Q: What does PBE give for Yb (ytterbium) (Fm$\bar{3}$m)?
A: The mean atomic volume is 35.6 Å³ per atom.
When Yb (P63/mmc) is measured, the volume is 41.63 Å³/atom (diffraction).

Q: What does HSE06 give for C4SiGe3 (R3m)?
A: The mean atomic volume is 12.5 Å³ per atom.

Task: estimate the vdW-DF3-opt2 result for BeZnGe$_{2}$As$_{4}$ (I$\bar{4}$).
Answer: mean atomic volume 21.4 Å³ per atom

Q: What does r2SCAN give for Ti$_{3}$Ag$_{2}$In$_{3}$ (Immm)?
A: The mean atomic volume is 18.6 Å³ per atom.

Task: estimate the r2SCAN result for PtAuZn$_{6}$ (R$\bar{3}$m).
Answer: mean atomic volume 14.5 Å³ per atom

Q: What does rVV10 give for WSn$_{2}$SSe$_{5}$ (P3m1)?
A: The mean atomic volume is 24.6 Å³ per atom.

Q: What does r2SCAN give for Cu$_{33}$Ag$_{7}$ (P1)?
A: The mean atomic volume is 12.5 Å³ per atom.

Task: estimate the MACE-MPA-0 (machine-learned potential) result for TiIrCoRu (F-43m).
Answer: mean atomic volume 14.0 Å³ per atom

Q: What does PBEsol give for Ba4AgAu2Bi (R3m) (R3m order with 75% unlike pairs)?
A: The mean atomic volume is 32.7 Å³ per atom.

Task: estimate the r2SCAN result for Cr$_{2}$NiRu (P4/mmm).
Answer: mean atomic volume 12.4 Å³ per atom

Q: What does r2SCAN give for CaNiO$_{2}$ (Cmcm) (remark: doubtful)?
A: The mean atomic volume is 12.1 Å³ per atom.

Task: estimate the r²SCAN+rVV10 result for Cs$_{4}$Ga$_{2}$Se$_{5}$ (P$\bar{1}$).
Answer: mean atomic volume 35.4 Å³ per atom
Experiment gives Cs4Ga2Se5 (P-1) a volume of 36.44 Å³/atom (diffraction).